First-principles data

compound & space group & system & functional & remark & result & experiment \\
\hline
monoclinic S$_3$Sb$_2$ & P2$_1$/c & ultrathin sheet, 4-layer slab & r²SCAN+D3(BJ) & - & CBM depth below vacuum 3.97 eV & - \\
triclinic O$_{11}$Pb$_2$Se$_2$V$_2$ & P$\bar{1}$ & - & HSE06+D3 & - & formation enthalpy -1.55 eV per atom & - \\
rhombohedral AuCa$_2$ClO$_2$ & R$\bar{3}$m & - & r2SCAN & - & computed E$_g$^dir 3.33 eV; computed band gap including spin-orbit coupling 3.06 eV & - \\
tetragonal Cl$_6$Cs$_2$INi & I4/mmm & - & HSE06 & - & largest sphere-integrated Ni moment magnitude 1.34 Bohr magnetons; largest sphere-integrated I moment magnitude 0.13 Bohr magnetons & - \\
AlAs & - & N migration by the interstitial mechanism, zinc-blende, charge -1 & RPA+ on HSE06's orbitals & - & 3D migration barrier 1.59 eV & - \\
orthorhombic Sc$_3$Pd intermetallic & Immm & - & r2SCAN & - & real part of the dielectric function at 633 nm -3.4; Im(ε) at 633 nm 15 & - \\
AsP & C2/m & - & r²SCAN+rVV10 & - & elastic modulus c$_{11}$ 28.6 GPa; elastic modulus c$_{12}$ 16.9 GPa; elastic modulus c$_{13}$ 29.4 GPa; elastic modulus c$_{22}$ 148 GPa; elastic modulus c$_{23}$ 20.4 GPa; elastic modulus c$_{33}$ 88.4 GPa & - \\
orthorhombic Rb$_2$Sb$_2$Si & Ibam & (010)-plane biaxial strain: -0.5% & HSE06 & - & computed E$_g$^dir 1.432 eV; energy difference ΔE with respect to the unstrained lattice 0.282 meV per atom; average in-plane stress (tensile positive) -0.230 GPa & - \\
tetragonal Zr$_5$Ga$_3$ intermetallic & I4/mcm & (101)-oriented surface, slab thickness = 7.2 Å & r2SCAN & - & mean NN distance 2.793 Å; film thickness (nucleus to nucleus) 5.788 Å; smallest interatomic separation 2.758 Å & - \\
rocksalt CsI & - & - & r²SCAN+rVV10 & - & energy above the convex hull 41 meV per atom; cohesive energy E$_c$ 2.88 eV per atom; density 3.82 g/cm^3; formation energy per atom including spin-orbit coupling -1.748 eV per atom & CsI (Pm-3m): cohesive energy = 128.3 kcal/mol (298 K), density = 4.51 g/cm³ (298 K, unactivated), formation enthalpy = -351 kJ/mol (298 K, thermochemical tables) \\
monoclinic Bi$_2$La$_4$PSe & P2/m & - & r²SCAN+rVV10 & - & N(E$_F$) with SOC 0.33 per eV per atom & - \\
trigonal calcium vanadium oxide CaV$_2$O$_6$ & P$\bar{3}$1m & - & r²SCAN shifted to the HSE06 gap & - & refractive index for 589 nm light polarised normal to the c axis 2.76; RI at 589 nm (along c) 2.37 & - \\
rhombohedral P$_3$SSc$_8$Se$_4$ & R$\bar{3}$m & - & r2SCAN & - & average interband dielectric loss factor ε″ over the 800–2500 nm band 7.6 & - \\
rhombohedral magnesium cadmium mercury sulfide MgCd$_2$Hg$_2$S$_5$ & R3m & - & PBEsol & - & formation enthalpy -0.62 eV per atom & - \\
rhombohedral B$_2$CaO$_6$Si & R$\bar{3}$ & +2% biaxial strain in (11$\bar{2}$0), no Poisson relaxation & HSE06+BSE & - & exciton binding energy (lowest direct state) 1.402 eV; first bright exciton energy E$_X$ 6.847 eV; 589 nm refractive index with excitonic contributions included 1.781 & - \\
La7Ru2Ag2 & Cmmm & - & r2SCAN & - & D(E$_F$) 0.97 per eV per atom & - \\
rhombohedral O$_6$SbScZn$_2$ & R3 & - & r²SCANh & - & computed band gap 4.01 eV & - \\
monoclinic zinc chromium fluoride Zn$_2$CrF$_6$ & P2$_1$/c & - & r²SCAN+U & - & spin splitting between the valence band edges 3.81 eV; spin splitting between the conduction band edges 0.07 eV & - \\
monoclinic BF$_4$ISn & C2/m & - & r²SCAN+rVV10 shifted to the HSE06 gap & - & RI (long-wavelength limit) 1.85; clamped-ion dielectric permittivity ε(∞) 3.44; optical constant n at 589 nm 1.92; optical birefringence (λ → ∞) 0.299; birefringence (λ = 589 nm) 0.357; Abbe value 18 & - \\
Pb2ZrTiO6 & R3m & Co on Ti's site & r²SCAN with HSE06 band edges & further charges may be stable & unpaired electron count at charge +2 3; unpaired electron count at charge +1 2; unpaired electron count at charge 0 1; unpaired electron count at charge -1 0.00; unpaired electron count at charge -2 3 & - \\
orthorhombic CRu$_2$SiY & Cmcm & - & r2SCAN & - & elastic modulus c$_{44}$ 68.8 GPa; elastic modulus c$_{55}$ 110 GPa; elastic modulus c$_{66}$ 81.7 GPa & - \\
orthorhombic palladium silver arsenide Pd$_2$AgAs & Cmcm & - & r2SCAN & - & small-sphere absorption in water over the 400–700 nm range 20 μm²/μm³; small-sphere absorption in water over the 700–1350 nm range 5.6 μm²/μm³ & - \\
amorphous Hf54Sc25Zr21 oxide & - & - & r²SCAN+rVV10 & a learned potential made the glass; this method failed its lab check; its conductivities tend to be low & harmonic (Allen-Feldman) thermal conductivity at 100 K 0.422 W/(m·K); harmonic (Allen-Feldman) thermal conductivity at 150 K 0.607 W/(m·K); harmonic (Allen-Feldman) thermal conductivity at 200 K 0.744 W/(m·K); harmonic (Allen-Feldman) thermal conductivity at 250 K 0.842 W/(m·K); harmonic (Allen-Feldman) thermal conductivity at 400 K 0.996 W/(m·K); harmonic (Allen-Feldman) thermal conductivity at 500 K 1.04 W/(m·K) & - \\
tetragonal Ca$_2$Pd$_3$CuSn$_4$ intermetallic & P$\bar{4}$m2 & - & r2SCAN & - & Sn 5p orbital occupancy per atom 3.1; band center ε_5p − E$_F$ of occupied Sn states -2.89 eV & - \\